Computed values

According to PBEsol+DMFT, NiCuCl6 (space group No. 148) has an electronic heat capacity coefficient of 25.392 mJ/(mol K²). At the r2SCAN meta-GGA level, RhAg8 (space group No. 139) shows an energy above the convex hull of 76 meV/atom, an E_coh per atom of 3.08 eV/atom, a DOS at the Fermi level of 0.35 per eV per atom, an unrenormalised electronic heat capacity coefficient of 7.47 mJ/(mol K²) and a D_calc of 10.59 g/cm³. At the r2SCAN meta-GGA level, V5S4 (space group No. 87) shows an energy above the convex hull of 96 meV/atom, an E_coh per atom of 4.99 eV/atom, a DOS at the Fermi level of 0.29 per eV per atom, an unrenormalised electronic heat capacity coefficient of 6.12 mJ/(mol K²) and a D_calc of 4.77 g/cm³. According to PBEsol+DMFT, TaV2Si6 (space group No. 21) (+1.5% equibiaxial strain in (001)) has an electronic heat capacity coefficient of 13.968 mJ/(mol K²). According to r2SCAN meta-GGA, BaMg5Cu2 (space group Immm) has an energy above the convex hull of 50 meV/atom, an E_coh per atom of 2.35 eV/atom, a DOS at the Fermi level of 0.68 per eV per atom, an unrenormalised electronic heat capacity coefficient of 12.88 mJ/(mol K²) and a D_calc of 3.38 g/cm³. At the r²SCAN+U+rVV10 level, Rb3Mo2Br9 (space group No. 194) shows a C_V,m at 50 K of 197 J/(mol K), a C_V,m at 100 K of 283 J/(mol K), a C_V,m at 200 K of 328 J/(mol K), a C_V,m at 298 K of 339 J/(mol K), a C_V,m at 600 K of 347 J/(mol K) and a C_V,m at 1000 K of 349 J/(mol K). According to DFT (PBEsol), BaMoO4 (space group I41/amd) has a frequency of the lowest Γ-point optical mode (negative values denote imaginary frequencies) of 65.25 cm^-1, a one-third of the trace of the high-frequency dielectric tensor of 3.206, a directionally averaged linear coefficient of thermal expansion (CTE) at 300 K of 4.765 ppm/K, a Grüneisen parameter at 300 K of 0.459, a molar heat capacity at constant pressure and 300 K of 117.12 J/(mol K) and a S(298.15 K) of 158.16 J/(mol K). Measurements on BaMoO4 (I41/a) find a linear thermal expansion coefficient of 8.53 10⁻⁶/K (powder, 298 to 1273 K, high-temperature X-ray diffraction), a heat capacity of 114.7 J/(mol K) (298 K) and a standard entropy of 144.3 J/(mol K) (298 K). According to PBEsol+DMFT, FeRu2Rh (space group No. 119) (remark: not the ground state) has an electronic heat capacity coefficient of 24.800 mJ/(mol K²).